First-principles data

crystal & space group & system & theory & remark & result & experimental value \\
\hline
Mg3Zn2Al & Fd-3m & - & r2SCAN meta-GGA & - & shear modulus 35.5 GPa; Young's modulus 89.0 GPa; Poisson ratio 0.25; density 3.51 g/cm³; hydrostatic bulk modulus 60.4 GPa; universal anisotropy index 0.01 & - \\
Mo2IrNiSi2 & F-43m & at 2 GPa & TM & - & density of states within about 0.4 eV of the Fermi level 0.942 states/eV per atom & - \\
LaIn2Pb & P4/mmm & - & r2SCAN meta-GGA & - & unscreened plasma energy of free electrons 6.33 eV; least unscreened plasma energy over polarisations 6.27 eV; lowest plasmon 12.25 eV; plasmonic quality −ε1/ε2 at 633 nm 0.87; sunlight absorbed by an opaque piece 27 %; daylight through a 10 nm film 24 % & - \\
Zn3(BO3)(PO4) & Cm & - & r2SCAN meta-GGA & signs depend on the cell's orientation & electrons' part of the Pockels coefficient (r62) -0.08 pm/V; electrons' part of the Pockels coefficient (r31) -0.26 pm/V; electrons' part of the Pockels coefficient (r53) -0.26 pm/V; electrons' part of the Pockels coefficient (r23) -0.08 pm/V; electrons' part of the Pockels coefficient (r11) 0.32 pm/V; electrons' part of the Pockels coefficient (r33) 0.09 pm/V & - \\
Heusler YAu2In & Fm-3m & - & vdW-DF2 & - & volume 24 Å³ per atom & volume = 20.47 Å³/atom (diffraction) \\
ordered Hg$_{0.5}$Zn$_{0.5}$S & P3m1 & - & HSE06 hybrid DFT & - & calculated band gap 1.3 eV & - \\
Mg2CdZnO4 & P3m1 & - & PET-MAD-S 1.6 (machine-learned potential) & - & volume 13 Å³ per atom & - \\
ordered Ga$_{1.25}$Al$_{1.75}$O$_{4}$ & R3m & temperature: 300 & Boltzmann equation in PET-MAD, on a structure that the potential relaxed and DFT didn't & - & share of the lattice thermal conductivity that is tunnelling between modes at 300 K by the Boltzmann equation in a learned potential 16.45 %; share of the heat-carrying phonons' scattering that is by four-phonon collisions at 300 K by the Boltzmann equation in a learned potential 5.8 %; free path beyond which half of the heat is carried at 300 K by the Boltzmann equation in a learned potential 7.3 nm; lattice thermal conductivity along a at 300 K by the Boltzmann equation in a learned potential 3.86 W/(m K); lattice thermal conductivity along b at 300 K by the Boltzmann equation in a learned potential 3.86 W/(m K); lattice thermal conductivity along c at 300 K by the Boltzmann equation in a learned potential 1.97 W/(m K) & - \\
CaGeSe2 & P4/mmm & - & r2SCAN+rVV10 & - & density 4.68 g/cm³; cohesive energy 4.14 eV/atom & - \\
K$_{2}$CuIrH$_{6}$ & P$\bar{3}$m1 & (0001) in-plane biaxial strain of +1%, no out-of-plane cell relaxation & DFT (PBEsol) & without LO-TO splitting & top optical phonon 1952 cm⁻¹ & - \\
GaSiO3 & I41/a & - & r2SCAN0, of the electrons alone, at long wavelengths & - & refractive index 1.612; birefringence 0.013 & - \\
HgBeTe2 & Cm & holes & r2SCAN + SOC & The undoped crystal's own electrons and holes change the coefficient by 10 μV/K or more up to 10¹⁸ per cm³ at 900 K, and the second set's often at heavier doping and lower temperature too. Those values hang on the gap, and on giving electrons and holes the same relaxation time. r2SCAN usually makes a gap too narrow. HSE06 gives these bands a gap of 1.37 eV & Seebeck coefficient at 600 K (doping 1e+18 per cm³) 475 μV/K; Seebeck coefficient at 600 K (doping 1e+19 per cm³) 285 μV/K; Seebeck coefficient at 600 K (doping 1e+20 per cm³) 137 μV/K; Seebeck coefficient at 600 K (doping 1e+21 per cm³) 56 μV/K & - \\
NiCu2Au & Pmmm & - & r2SCAN meta-GGA & - & resistivity times mean free path along worst axis 11.1 ×10⁻¹⁶ Ω m² & - \\
Ni$_{2}$RhPt$_{5}$ & Pbam & - & r2SCAN meta-GGA & - & resistivity times mean free path along worst axis 7.85 ×10⁻¹⁶ Ω m²; spin polarisation of current 22 % & - \\
Pd4Pt3Ga & C2/m & - & r2SCAN meta-GGA & - & mean interband ε2 from 800 to 2500 nm 62 & - \\
BaUP$_{2}$S$_{8}$ & P4$_{2}$/mbc & at a temperature of 300 K & r2SCAN+rVV10 & - & lattice thermal conductivity 1.7 W/(m K); isotopically pure lattice thermal conductivity 1.7 W/(m K); lattice thermal conductivity in 100 nm grains 1.0 W/(m K); lattice thermal diffusivity 1.2 mm²/s; isochoric heat capacity 1.41 MJ/(m³ K); heat capacity weighted anharmonic linewidth percent of frequency 2.1 & - \\